Simulation summary

cubic MgCr$_{2}$Te$_{4}$ (Fd$\bar{3}$m); HSE06; calculated widest gap near the Fermi level 0.611 eV; calculated gap between filled and empty levels 0.611 eV; largest spin moment on one atom 3.338 μB
In2Ge2O7 (Fd-3m), Au substituting for Ge, 1 in 8; r2SCAN+D3(BJ)-ATM; calculated widest gap near the Fermi level 0.919 eV; calculated gap between filled and empty levels 0.919 eV; vs expt.: undoped In2Ge2O7 (C2/m): band gap = 4.43 eV
orthorhombic Cd$_{3}$Hg$_{3}$Zn$_{2}$Se$_{8}$ (Cmm2), phosphorus dopant on a selenium site (P$_{Se}$) (next to 2 Cd, 1 Hg and 1 Zn), 1 of 16 replaced; HSE06; calculated widest gap near the Fermi level 0.900 eV; calculated gap between filled and empty levels 0.000 eV
rhombohedral Li$_{2}$HfTeO$_{6}$ (R3), sulfur dopant on an oxygen site (S$_{O}$) (4-fold site), 1 of 24 replaced; r²SCAN (remark: doubtful: the cell isn't fully relaxed); calculated widest gap near the Fermi level 2.586 eV; calculated gap between filled and empty levels 2.586 eV; vs expt.: undoped Li2HfTeO6 (R3): band gap = 3.98 eV (powder)
NaPdO6I (P312); r²SCAN; calculated widest gap near the Fermi level 2.000 eV; calculated gap between filled and empty levels 2.000 eV
Cd8SSe2Te5 (Pmm2), I substituting for Te (site 1 of 3), 1 in 10; r²SCAN; calculated widest gap near the Fermi level 0.808 eV; calculated gap between filled and empty levels 0.000 eV
Ba2MgAl2As4 (C2/m), neutral O interstitial, 36-atom cell; revM11; calculated widest gap near the Fermi level 5.601 eV; calculated gap between filled and empty levels 5.601 eV
Hf2ZrN4 (Cmcm), neutral Hf-on-Zr antisite, 42-atom cell; r2SCAN+D3(BJ); calculated widest gap near the Fermi level 0.229 eV; calculated gap between filled and empty levels 0.229 eV
rhombohedral Ca$_{2}$LaNbO$_{6}$ (R3), tantalum dopant on a niobium site (Ta$_{Nb}$), 1 of 4 replaced; DD-r2SCANH; calculated widest gap near the Fermi level 6.394 eV; calculated gap between filled and empty levels 6.394 eV
zircon-type YVO$_{4}$, selenium dopant on a vanadium site (Se$_{V}$), 1 of 6 replaced; HSE06; calculated widest gap near the Fermi level 2.653 eV; calculated gap between filled and empty levels 1.191 eV; net spin moment of the cell 1 μB; largest spin moment on one atom 0.178 μB; vs expt.: undoped YVO4 (I41/amd): band gap = 3.8 eV
Ca4IrO6 (R-3c), Fe substituting for Ir, 1 in 4; HSE06; calculated widest gap near the Fermi level 1.378 eV; calculated gap between filled and empty levels 1.186 eV; net spin moment of the cell 5 μB; largest spin moment on one atom 2.023 μB
3R beta-CuCNS (R3m), tellurium dopant on a nitrogen site (Te$_{N}$), 1 of 13 replaced; HSE06; calculated widest gap near the Fermi level 1.154 eV; net spin moment of the cell 1 μB; largest spin moment on one atom 0.357 μB; vs expt.: undoped CuCNS (beta, hexagonal (rhombohedral), R3m): band gap = 3.6 eV (powder, UV-visible absorption)
monoclinic LaZnF$_{5}$ (C2/c), neutral interstitial copper (Cu$_{i}$), simulation box of 28 atoms; r²SCAN; calculated widest gap near the Fermi level 1.537 eV; calculated gap between filled and empty levels 0.811 eV
hexagonal CsMo$_{3}$S$_{3}$ (P6$_{3}$/m), antimony dopant on a molybdenum site (Sb$_{Mo}$), 1 of 12 replaced; CAM-B3LYP (remark: doubtful); calculated widest gap near the Fermi level 2.834 eV
cubic CdZrF$_{6}$ (Fm$\bar{3}$m), neutral zirconium vacancy defect (Vac$_{Zr}$), simulation box of 32 atoms; r2SCAN+D3(BJ); calculated widest gap near the Fermi level 5.622 eV; calculated gap between filled and empty levels 0.000 eV
orthorhombic Y$_{2}$BiSbO$_{8}$ (Cmmm), neutral oxygen vacancy defect (Vac$_{O}$) (next to 1 Sb and 2 Y), simulation box of 24 atoms; r²SCAN; calculated widest gap near the Fermi level 1.020 eV; calculated gap between filled and empty levels 0.571 eV
monoclinic ordered In$_{0.6}$Al$_{0.4}$P (Cm), neutral aluminum on the indium site (Al$_{In}$) (site 2 of 3), simulation box of 30 atoms; HISS; calculated widest gap near the Fermi level 2.531 eV; calculated gap between filled and empty levels 2.531 eV; vs expt.: In0.6Al0.4P (alloy, P63mc): band gap = 2.23 eV (nanostructure, 300 K, photoluminescence)
tetragonal CdIn$_{2}$O$_{4}$ (I4$_{1}$/amd), silicon dopant on an oxygen site (Si$_{O}$), 1 of 16 replaced; DD-RSH-CAM (remark: doubtful: the run may have ended in a false, metastable or unconverged electronic or spin state); calculated widest gap near the Fermi level 1.331 eV; calculated gap between filled and empty levels 0.000 eV; net spin moment of the cell 0.500 μB; largest spin moment on one atom 0.155 μB
chalcopyrite ZnGeAs2 (I-42d), Ta substituting for Ge, 10% Ta; HSE06; calculated widest gap near the Fermi level 0.887 eV; calculated gap between filled and empty levels 0.887 eV; net spin moment of the cell 1 μB; largest spin moment on one atom 0.562 μB; vs expt.: undoped ZnGeAs2 (I-42d): band gap = 1.16 eV (thermal gap, extrapolated to 0 K, conductivity)
tetragonal CuAlTe$_{2}$ (I$\bar{4}$2d); PBEsol; calculated widest gap near the Fermi level 1.123 eV; calculated gap between filled and empty levels 1.123 eV; vs expt.: band gap = 2.06 eV (chalcopyrite, 300 K)
tetragonal FrRb$_{2}$Au$_{3}$ (P4/mmm), neutral francium vacancy defect (Vac$_{Fr}$), simulation box of 24 atoms; HSE06; calculated widest gap near the Fermi level 0.244 eV; calculated gap between filled and empty levels 0.000 eV
tetragonal BaZrO$_{3}$ (I4/mcm), yttrium dopant on a zirconium site (Y$_{Zr}$), 1 of 8 replaced; PBEsol (remark: doubtful: the moment doesn't fit the electron count, so bands are partly filled on this k-mesh); calculated widest gap near the Fermi level 3.406 eV; calculated gap between filled and empty levels 0.000 eV; vs expt.: undoped BaZrO3 (cubic perovskite, Pm-3m): band gap = 4.74 eV (UV-visible transmittance)
InGaSe2 (P3m1), Br substituting for Se (site 4 of 4), 1 in 16; r2SCAN+rVV10 (remark: doubtful: the moment doesn't fit the electron count, so bands are partly filled on this k-mesh); calculated widest gap near the Fermi level 0.627 eV; calculated gap between filled and empty levels 0.000 eV
orthorhombic WMoSSe$_{3}$ (Pmm2), chlorine dopant on a sulfur site (Cl$_{S}$), 1 of 8 replaced; HSE06+D3(BJ) (remark: doubtful); calculated widest gap near the Fermi level 0.625 eV
monoclinic KMgAgSe$_{2}$ (C2/m), zinc dopant on a magnesium site (Zn$_{Mg}$), 1 of 6 replaced; GAM; calculated widest gap near the Fermi level 1.603 eV; calculated gap between filled and empty levels 1.603 eV
hexagonal BeLa$_{3}$AlS$_{7}$ (P6$_{3}$), bismuth dopant on a sulfur site (Bi$_{S}$) (site 1 of 3), 1 of 28 replaced; r²SCAN; calculated widest gap near the Fermi level 1.319 eV; calculated gap between filled and empty levels 0.000 eV
rhombohedral ordered AlP$_{0.5}$As$_{0.5}$ (R3), carbon dopant on a phosphorus site (C$_{P}$) (site 1 of 2), 1 of 8 replaced; HLE17; calculated widest gap near the Fermi level 1.129 eV; calculated gap between filled and empty levels 0.000 eV
monoclinic K$_{3}$CaHP$_{2}$O$_{8}$ (C2/m), silicon dopant on a phosphorus site (Si$_{P}$), 1 of 8 replaced; HSE06; calculated widest gap near the Fermi level 4.992 eV; calculated gap between filled and empty levels 1.564 eV; net spin moment of the cell 1 μB; largest spin moment on one atom 0.414 μB
BeSb2 (C2/c); TASK; calculated widest gap near the Fermi level 0.559 eV; calculated gap between filled and empty levels 0.559 eV
tetragonal Ga$_{2}$Te$_{5}$ (I4/m), tantalum dopant on a gallium site (Ta$_{Ga}$), 1 of 8 replaced; WC (remark: doubtful: the moment doesn't fit the electron count, so bands are partly filled on this k-mesh); calculated widest gap near the Fermi level 0.611 eV; calculated gap between filled and empty levels 0.000 eV; vs expt.: Ga2Te5 (I4/m): smallest direct gap = 1.36 eV (film, optical absorption corrected for scattering)
orthorhombic GeSi$_{5}$ (Amm2); HSE06; calculated widest gap near the Fermi level 0.952 eV; calculated gap between filled and empty levels 0.952 eV
monoclinic HfSe$_{3}$ (P2$_{1}$/m), magnesium dopant on a hafnium site (Mg$_{Hf}$), doped with 25% magnesium; HSE06; calculated widest gap near the Fermi level 0.923 eV; calculated gap between filled and empty levels 0.923 eV; vs expt.: undoped HfSe3 (ZrSe3 type, P21/m): optical gap = 1.02 eV (diffuse reflectance spectroscopy)